First-principles data

When monoclinic In8Te2Se3S3 in Pm, monoclinic is calculated with HSE06+D3(BJ), the computed largest energy gap near the Fermi level is 1.273 eV and the computed gap between the highest occupied and lowest unoccupied levels is 1.273 eV.
When MgZn3Te4 in Amm2 is calculated with mBEEF, the computed largest energy gap near the Fermi level is 1.750 eV and the computed gap between the highest occupied and lowest unoccupied levels is 1.750 eV. In the lab, MgZn3Te4 (alloy, F-43m) shows a band gap of 2.4 eV (UV-vis-NIR transmittance).